{"compound": "Bi1 Sb3 Te6", "space_group": "No. 160", "method": "HSE06", "calculated least direct gap [eV]": 0.54, "observed": "Bi1 Sb3 Te6 (alloy, R-3m): band gap 0.17 eV (FTIR absorption edge)"}
{"compound": "B1 Ca1 Na1 O3", "space_group": "No. 198", "method": "r2SCAN", "net magnetic moment [μB/atom]": 0.00}
{"compound": "Mo1 Se4 Tl2", "space_group": "No. 121", "method": "r2SCAN", "mean electron effective mass [m_e]": 1.04}
{"compound": "MnNiGeSb", "space_group": "P3m1", "method": "PET-OMat, harmonic (on a structure that the potential relaxed and DFT didn't)", "lowest optical phonon at Γ (negative if imaginary) by a learned potential [cm⁻¹]": 140, "highest phonon at Γ without the LO shift by a learned potential [cm⁻¹]": 261, "lowest phonon among the waves that double the cell (negative if imaginary) by a learned potential [cm⁻¹]": 63, "most imaginary phonon (negative, or 0 if there is none) by a learned potential [cm⁻¹]": 0, "top of the phonon spectrum by a learned potential [cm⁻¹]": 270, "mean phonon frequency by a learned potential [cm⁻¹]": 158}
{"compound": "Re1 Ru1 V2", "space_group": "No. 225", "method": "MS2", "lowest optical phonon at the zone centre (negative if imaginary) [cm⁻¹]": 196.1}
{"compound": "O6 Pb1 Si1 Te1", "space_group": "No. 149", "method": "r2SCAN+rVV10", "density [g/cm³]": 6.54, "energy above competing phases [meV/atom]": 38, "cohesive energy [eV/atom]": 4.88}
{"compound": "ordered Ga0.5Al0.5Sb", "space_group": "No. 115", "system": "+2.25% biaxial strain in the (001) plane", "method": "LDA", "energy relative to the unstrained cell [meV/atom]": 7.669, "mean in-plane stress, positive in tension [GPa]": 1.888}
{"compound": "Au1 Br1 Cl2 Rb1", "space_group": "No. 83", "method": "r2SCAN+rVV10", "density [g/cm³]": 4.88, "energy above competing phases [meV/atom]": 5, "cohesive energy [eV/atom]": 2.90}
{"compound": "Hf1 N2 Zn1", "space_group": "No. 186", "method": "r2SCAN+rVV10", "density [g/cm³]": 9.43, "energy above competing phases [meV/atom]": -62, "cohesive energy [eV/atom]": 5.72}
{"compound": "α-germanium telluride", "method": "r2SCAN", "calculated smallest direct gap [eV]": 0.840}
{"compound": "Al1 I2 Pd5", "space_group": "No. 139", "method": "r2SCAN, from the optical spectrum", "plasma energy of the free electrons [eV]": 2.16}
{"compound": "vanadium tetrafluoride", "space_group": "No. 53", "method": "r2SCAN+U+rVV10", "largest atomic moment [μB]": 0.75, "magnetisation [T]": 0.00, "lead of parallel spins over the best other order [meV per magnetic atom]": -8}
{"compound": "beta-chromium(III) phosphate", "system": "double counting: following, kelvin: 600", "method": "PBEsol+DMFT at 600 K, paramagnetic", "gap of the paramagnet by DMFT [eV]": 2.8, "paramagnet's largest lasting local moment along one axis by DMFT [μB]": 3.0, "largest instantaneous local moment along one axis by DMFT [μB]": 3.08}
{"compound": "Be1 Li1 P1", "space_group": "No. 62", "method": "LAK", "density [g/cm³]": 2.08, "observed": "Be1 Li1 P1 (anti-PbFCl type, P4/nmm): density 1.98 g/cm³"}
{"compound": "Al1 Ni5 Se1", "space_group": "No. 123", "method": "r2SCAN", "net magnetic moment [μB/atom]": 0.00}
{"compound": "Au2 Hg1 P2", "space_group": "No. 63", "method": "r2SCAN+rVV10", "net magnetic moment [μB/atom]": 0.00}
{"compound": "rock salt zirconium nitride", "method": "LDA", "volume [Å³/atom]": 11.6, "observed": "volume 11.99 Å³/atom (diffraction)"}
{"compound": "F8 Pb1 Th1", "space_group": "No. 81", "method": "r2SCAN+rVV10", "net magnetic moment [μB/atom]": 0.00}
{"compound": "monoclinic lithium zirconate", "method": "PBE", "shear modulus [GPa]": 52, "Young's modulus [GPa]": 133}
{"compound": "Ge1 Nb1 Si1 Ti1", "space_group": "No. 35", "method": "PBEsol", "bulk modulus [GPa]": 151}
{"compound": "Bi1 Ga1 O6 Te1", "space_group": "No. 163", "method": "PBE", "density [g/cm³]": 6.96, "energy above competing phases [meV/atom]": -51, "cohesive energy [eV/atom]": 4.24}
{"compound": "Br1 Cs6 I1 O2", "space_group": "No. 187", "method": "r2SCAN+rVV10", "density [g/cm³]": 4.59, "energy above competing phases [meV/atom]": 3, "cohesive energy [eV/atom]": 2.87}
{"compound": "covellite CuS", "space_group": "P63/mmc", "method": "r2SCAN+rVV10, from the Fermi surface", "mean plasma frequency [eV]": 3.47, "observed": "CuS (P63/mmc): plasma energy 4.02 eV (nanostructure, Drude fit)"}
{"compound": "matlockite (PbFCl)", "space_group": "P4/nmm", "method": "PBEsol", "elastic constant C33 [GPa]": 70.81, "elastic constant C44 [GPa]": 20.74, "Poisson's ratio (Hill average)": 0.336, "longitudinal speed of sound in a polycrystal [km/s]": 3.425, "transverse speed of sound in a polycrystal [km/s]": 1.702, "elastic Debye temperature [K]": 210.3}